DFT results

Calculations on elemental nitrogen (N) [C222$_1$, no. 20] with MS1 yield a calculated band-gap energy of 8.16 eV. When N2 (Pa-3) is measured, the optical gap is 8.5 eV (film, 6 K, VUV absorption).

With DFT-r2SCAN, we obtain for AgMgSn$_2$Se$_4$ [P2/m, no. 10] a calculated band-gap energy of 0.00 eV.